DFT results

## Cu$_{15}$Te$_{8}$ in P3m1, element: Cu
r2SCAN+rVV10, harmonic, at constant volume results
harmonic vibrational heat capacity at 298 K calculated with r2SCAN: 554 J/(mol K)

## Na$_{2}$VOF$_{4}$ in C2/c
r2SCAN+U results
heat capacity at 50 K and constant volume: 31.2 J/(mol K)
heat capacity at 100 K and constant volume: 84.0 J/(mol K)
heat capacity at 200 K and constant volume: 141.6 J/(mol K)
heat capacity at 298 K and constant volume: 165.6 J/(mol K)
heat capacity at 600 K and constant volume: 188.8 J/(mol K)
heat capacity at 1000 K and constant volume: 195.2 J/(mol K)

## PtCr$_{2}$O$_{8}$ in C2/m
r2SCAN+rVV10, harmonic results
ω$_{upper}$/ω$_{lower}$ of the lowest phonon gap (r2SCAN, 1 if none): 1.04
E$_{ZPE}$ (r2SCAN): 81.3 meV/atom
r2SCAN vibrational entropy at 298 K: 202 J/(mol K)

## A15 triniobium germanide (Nb3Ge)
r2SCAN results
distance to the convex hull: 50 meV/atom
E$_{coh}$: 6.13 eV/atom
DOS at E$_{F}$: 1.34 per eV per atom
unrenormalized Sommerfeld coefficient γ$_{0}$: 12.64 mJ/(mol K²)
density ρ: 8.56 g/cm³
measured: Sommerfeld coefficient = 30.32 mJ/(mol K²) (by heat capacity), density = 8.47 g/cm³ (β-W type, X-ray density)

## Y$_{4}$Au$_{3}$Sn in Pmm2
r2SCAN results
distance to the convex hull: 33 meV/atom
E$_{coh}$: 4.66 eV/atom
DOS at E$_{F}$: 0.65 per eV per atom
unrenormalized Sommerfeld coefficient γ$_{0}$: 12.24 mJ/(mol K²)
density ρ: 8.89 g/cm³
formation energy with SOC: -0.940 eV/atom

## La$_{4}$Ni$_{2}$Sn$_{5}$ in C2/m
r2SCAN results
distance to the convex hull: 0.0 meV/atom
E$_{coh}$: 4.53 eV/atom
DOS at E$_{F}$: 0.53 per eV per atom
unrenormalized Sommerfeld coefficient γ$_{0}$: 13.9 mJ/(mol K²)
density ρ: 7.29 g/cm³
formation energy with SOC: -0.779 eV/atom

## HfPtCuIn in F$\bar{4}$3m
r2SCAN results
softest optical mode frequency at q = 0 (negative if unstable): 91.66 cm⁻¹
mean linear expansion coefficient α at 300 K: 12.23 ppm/°C
thermodynamic Grüneisen parameter γ$_{th}$ at 300 K: 2.510
C$_{p}$ at 300 K: 100.72 J/(mol K)
S(298.15 K): 173.72 J/(mol K)

## ScHf$_{2}$Fe$_{9}$ in R$\bar{3}$m, (0001) in-plane biaxial strain of +4.5%, no out-of-plane cell relaxation
PBEsol+DMFT results
Sommerfeld coefficient: 233.8 mJ/(mol K²)

## Ta$_{4}$FeSi$_{3}$ in I4/mcm
r2SCAN results
distance to the convex hull: 55 meV/atom
E$_{coh}$: 6.86 eV/atom
DOS at E$_{F}$: 0.35 per eV per atom
unrenormalized Sommerfeld coefficient γ$_{0}$: 6.64 mJ/(mol K²)
density ρ: 12.01 g/cm³
formation energy with SOC: -0.558 eV/atom

## AuAsSe in Cm
r2SCAN+rVV10 results
heat capacity at 50 K and constant volume: 29.4 J/(mol K)
heat capacity at 100 K and constant volume: 53.1 J/(mol K)
heat capacity at 200 K and constant volume: 67.8 J/(mol K)
heat capacity at 298 K and constant volume: 71.4 J/(mol K)
heat capacity at 600 K and constant volume: 74.1 J/(mol K)
heat capacity at 1000 K and constant volume: 74.4 J/(mol K)

## silver(I) hexafluoroantimonate (AgSbF$_{6}$) in R$\bar{3}$
r2SCAN results
phonon entropy at 50 K: 52.8 J/(mol K)
phonon entropy at 100 K: 106.4 J/(mol K)
phonon entropy at 200 K: 190.4 J/(mol K)
phonon entropy at 298 K: 252.8 J/(mol K)
phonon entropy at 600 K: 378.4 J/(mol K)
phonon entropy at 1000 K: 476.8 J/(mol K)

## Ca2MgZn3 in R-3m
r2SCAN results
distance to the convex hull: 51 meV/atom
E$_{coh}$: 1.94 eV/atom
DOS at E$_{F}$: 0.57 per eV per atom
unrenormalized Sommerfeld coefficient γ$_{0}$: 8.10 mJ/(mol K²)
density ρ: 3.87 g/cm³

## InAlAs$_{2}$ in P$\bar{4}$m2
r2SCAN, harmonic, at constant volume results
harmonic vibrational heat capacity at 298 K calculated with r2SCAN: 91.6 J/(mol K)

## ErPdTl in P$\bar{6}$2m
r2SCAN results
remark: 4f levels left out
distance to the convex hull: 0.0 meV/atom
DOS at E$_{F}$: 0.72 per eV per atom
unrenormalized Sommerfeld coefficient γ$_{0}$: 5.10 mJ/(mol K²)
density ρ: 12.31 g/cm³
formation energy with SOC: -0.749 eV/atom

## Ta$_{5}$Mo$_{3}$ in P4/mmm
PBEsol+DMFT results
Sommerfeld coefficient: 19.536 mJ/(mol K²)

## Ni$_{2}$TiSiO$_{6}$ in P2$_{1}$/c
PET-OMat, harmonic, at constant volume, on a structure that the potential relaxed and DFT didn't results
harmonic phonon heat capacity at 298 K calculated with a machine-learned potential: 181 J/(mol K)

## ScAg$_{2}$Zn$_{6}$ in Immm
r2SCAN results
distance to the convex hull: 86 meV/atom
E$_{coh}$: 2.18 eV/atom
DOS at E$_{F}$: 0.36 per eV per atom
unrenormalized Sommerfeld coefficient γ$_{0}$: 7.74 mJ/(mol K²)
density ρ: 7.45 g/cm³

## Ru$_{7}$Ir in I4/mmm, using the Fe$_{7}$Ir cell parameters
PBEsol+DMFT results
Sommerfeld coefficient: 29.880 mJ/(mol K²)

## Ca$_{2}$Pt$_{3}$AuGa$_{4}$ in P$\bar{4}$m2
r2SCAN results
distance to the convex hull: 16 meV/atom
E$_{coh}$: 4.45 eV/atom
DOS at E$_{F}$: 0.47 per eV per atom
unrenormalized Sommerfeld coefficient γ$_{0}$: 11.1 mJ/(mol K²)
density ρ: 9.87 g/cm³
formation energy with SOC: -0.841 eV/atom

## ZrNbMn$_{4}$ in C2/m
r2SCAN results
E$_{coh}$: 4.27 eV/atom
DOS at E$_{F}$: 0.75 per eV per atom
unrenormalized Sommerfeld coefficient γ$_{0}$: 10.62 mJ/(mol K²)
density ρ: 7.16 g/cm³

## cobalt diselenide (CoSe$_{2}$) in C2/m, P = 6 GPa
PBEsol+DMFT results
Sommerfeld coefficient: 2.541 mJ/(mol K²)
measured: CoSe2 (phase not stated) at ambient pressure: Sommerfeld coefficient = 18 mJ/(mol K²) (single crystal)

## ZrMoV$_{4}$ in F$\bar{4}$3m
PBEsol+DMFT results
Sommerfeld coefficient: 30.444 mJ/(mol K²)

## Cr$_{3}$Ga in Pm$\bar{3}$n
r2SCAN results
heat capacity at 50 K and constant volume: 19.2 J/(mol K)
heat capacity at 100 K and constant volume: 57.6 J/(mol K)
heat capacity at 200 K and constant volume: 85.6 J/(mol K)
heat capacity at 298 K and constant volume: 93.2 J/(mol K)
heat capacity at 600 K and constant volume: 98.0 J/(mol K)
heat capacity at 1000 K and constant volume: 99.2 J/(mol K)

## Pd$_{3}$Se$_{2}$ in Cmcm
r2SCAN results
distance to the convex hull: 76 meV/atom
E$_{coh}$: 3.72 eV/atom
DOS at E$_{F}$: 0.54 per eV per atom
unrenormalized Sommerfeld coefficient γ$_{0}$: 6.40 mJ/(mol K²)
density ρ: 9.20 g/cm³

## Ag3BO3 in R-3c
r2SCAN results
phonon entropy at 50 K: 39.9 J/(mol K)
phonon entropy at 100 K: 89.6 J/(mol K)
phonon entropy at 200 K: 159.6 J/(mol K)
phonon entropy at 298 K: 208.6 J/(mol K)
phonon entropy at 600 K: 310.1 J/(mol K)
phonon entropy at 1000 K: 392.7 J/(mol K)

## Sc$_{2}$NiIrIn$_{4}$ in Amm2
r2SCAN results
distance to the convex hull: 50 meV/atom
E$_{coh}$: 4.18 eV/atom
DOS at E$_{F}$: 0.53 per eV per atom
unrenormalized Sommerfeld coefficient γ$_{0}$: 9.92 mJ/(mol K²)
density ρ: 8.43 g/cm³
formation energy with SOC: -0.500 eV/atom

## Sr$_{3}$Pd$_{2}$Au$_{2}$Ge$_{4}$ in Immm
r2SCAN results
distance to the convex hull: 83 meV/atom
E$_{coh}$: 3.93 eV/atom
DOS at E$_{F}$: 0.53 per eV per atom
unrenormalized Sommerfeld coefficient γ$_{0}$: 13.9 mJ/(mol K²)
density ρ: 7.68 g/cm³
formation energy with SOC: -0.671 eV/atom

## Nb3WFe8 in P3m1
r2SCAN results
distance to the convex hull: 44 meV/atom
E$_{coh}$: 5.37 eV/atom
DOS at E$_{F}$: 0.80 per eV per atom
unrenormalized Sommerfeld coefficient γ$_{0}$: 22.6 mJ/(mol K²)
density ρ: 9.30 g/cm³
formation energy with SOC: 0.017 eV/atom

## HfSi6 in Cmcm
PET-MAD, harmonic, on a structure that the potential relaxed and DFT didn't results
upper-to-lower edge frequency ratio of the lowest phonon band gap (machine-learning potential, 1 if no gap): 1
MLIP zero-point energy E$_{ZPE}$: 54.3 meV/atom
vibrational entropy at 298 K from a machine-learning potential: 161.7 J/(mol K)

## YCoO3 in Pnma
r2SCAN+U results
phonon entropy at 50 K: 3.0 J/(mol K)
phonon entropy at 100 K: 15.0 J/(mol K)
phonon entropy at 200 K: 49.0 J/(mol K)
phonon entropy at 298 K: 82.0 J/(mol K)
phonon entropy at 600 K: 155.5 J/(mol K)
phonon entropy at 1000 K: 216.0 J/(mol K)

## Zr$_{6}$PdIn in I4/mmm
r2SCAN results
distance to the convex hull: 86 meV/atom
E$_{coh}$: 5.33 eV/atom
DOS at E$_{F}$: 0.73 per eV per atom
unrenormalized Sommerfeld coefficient γ$_{0}$: 13.76 mJ/(mol K²)
density ρ: 7.31 g/cm³

## Ba$_{2}$CuO$_{2}$Se in P4/mmm
r2SCAN results
distance to the convex hull: 18 meV/atom
E$_{coh}$: 4.72 eV/atom
DOS at E$_{F}$: 0.14 per eV per atom
unrenormalized Sommerfeld coefficient γ$_{0}$: 2.04 mJ/(mol K²)
density ρ: 6.18 g/cm³